Calculated properties

At the DFT-HSE06 level, Cl on Se's site in BiSe2 (space group C2/m) (site 4i at 0.35 0 0.39) shows a trap level Et − Ev (+1/0) of 1.03 eV and a trap depth Ec − Et (+1/0) of 0.00 eV.
At the MACE-MPA-0 (machine-learned potential) level, AgBi3Se6 (space group P-1) shows a lowest q = 0 optical phonon frequency ν_opt (minus sign if imaginary) of 22.44 cm⁻¹.
At the r2SCAN+U level, Cu3HfTa3O11 (space group C2/c) shows a total magnetic moment per atom of 0.00 Bohr magnetons per atom.
According to DFT-r2SCAN, Y2Ag3Si (space group Fmmm) has a width of the hyperbolic region of 0.00 eV and an avg. Im ε_inter for λ from 800 to 2500 nm of 40.
According to DFT-r2SCAN, LaOs4B4 (space group P42/n) has a G of 120 GPa, a Young's modulus of 313 GPa, a Poisson ratio (ν) of 0.30, a volumetric mass density of 13.5 g/cm³, a bulk modulus of 265 GPa and an elastic anisotropy (universal index) of 0.25.
According to DFT-r2SCAN, ZrFe6Ge6 (space group P6/mmm) has an optical dielectric constant (real part, 633 nm) of 8.3 and an absorptive part ε2 of the complex permittivity for 633 nm light of 25.
According to r2SCAN + SOC, TiCrSi (space group Pnma) has an orbital magnetic moment of titanium with spins along the a axis of -0.004 μ_B and an orbital contribution to the Ti magnetic moment with spins oriented along the c axis of -0.005 μ_B.
According to DFT-r2SCAN, Hf2SnC (space group R-3m) has an average Hf Bader charge of 1.65 e, an average Sn Bader charge of -0.99 e and an average C Bader charge of -2.30 e.
According to r2SCAN + SOC, K3AuSe2 (space group R-3c) has a valence-band spin splitting Δv of 0.00 meV, a VB spin-splitting coefficient α of 0.00 eV Å, a conduction-band spin splitting of 0.00 meV and a spin-splitting parameter α of the conduction band of 0.00 eV Å.
At the r2SCAN+rVV10 level, LaIn3Bi2 (space group C2/c) shows a bare Drude plasma energy of 3.54 eV, an unscreened plasma energy (minimum over polarisation directions) of 3.33 eV, a lowest bulk plasmon energy of 11.84 eV, a −Re(ε)/Im(ε) at a wavelength of 633 nm of 0.61, a solar absorptance of an opaque sample of 29 % and a luminous transmittance T_lum for a 10 nm thin film of 18 %.
According to r2SCAN+rVV10, Y4SnSbTe2 (space group P2/m) has a volume of 29.6 Å³/atom.
At the HISS level, NaGe3P3 (space group Pmc21) (r2SCAN-optimized structure) shows a theoretical bandgap energy of 2.04 eV. In experiments on it, the band gap is 2.06 eV (powder, diffuse reflectance).
At the DFT-r2SCAN level, Tm3Ni6Ga2 (space group Im-3m) shows a critical temperature Tc (Coulomb pseudopotential μ* = 0.10, 4f moments excluded) of 0.41 K and a critical temperature Tc (Coulomb pseudopotential μ* = 0.16, 4f moments excluded) of 0.00 K.
At the r2SCAN+rVV10 level, RaPuCl6 (space group R-3) shows an energy above the convex hull of 52 meV per atom, a cohesion energy of 4.06 eV/atom, a volumetric mass density of 4.36 g/cm³ and a ΔHf (incl. SOC) of -2.424 eV/atom.
At the DFT-r2SCAN level, the (11-20) stillwellite-type BaBAsO5 surface (outermost layer 2 O, subsurface 2 O, Ba2As2, 2 O, B (out of BaBAs), O, 2 O, half a layer of O and 2 B, from the bulk band edges) shows a valence band maximum below the vacuum level of 7.21 eV.
According to r2SCAN+rVV10, TiSe3 (space group P21/m) has a one-dimensional r.m.s. amplitude of vibration of titanium atoms at 0 K of 0.043 Å and a one-dimensional r.m.s. amplitude of vibration of selenium atoms at 0 K of 0.044 Å.